First-principles data

rock-salt NaBr in Fm-3m by DFT (PBE) → Poisson's ratio (Hill average) 0.257, longitudinal speed of sound in a polycrystal 3.334 km/s, transverse speed of sound in a polycrystal 1.907 km/s, elastic Debye temperature 209.0 K [measured: Poisson's ratio 0.264 (isotropic average of measured elastic constants), longitudinal speed of sound 3.355 km/s (rock salt, 295 K, Hill average of single-crystal elastic constants, ultrasonic pulse), transverse speed of sound 1.928 km/s (rock salt, 298 K, Hill average of single-crystal elastic constants, ultrasonic pulse), Debye temperature 225 K (measured at about half the Debye temperature)]
B3 BeSe by DFT (PBEsol) → Poisson's ratio (Hill average) 0.226, longitudinal speed of sound in a polycrystal 5.920 km/s, transverse speed of sound in a polycrystal 3.524 km/s, elastic Debye temperature 453.0 K
B1 SrSe by DFT (PBEsol) → Poisson's ratio (Hill average) 0.235, longitudinal speed of sound in a polycrystal 4.262 km/s, transverse speed of sound in a polycrystal 2.508 km/s, elastic Debye temperature 267.1 K
ScRh3B in Pm-3m by DFT (PBEsol) → Poisson's ratio (Hill average) 0.286, longitudinal speed of sound in a polycrystal 6.375 km/s, transverse speed of sound in a polycrystal 3.491 km/s, elastic Debye temperature 486.6 K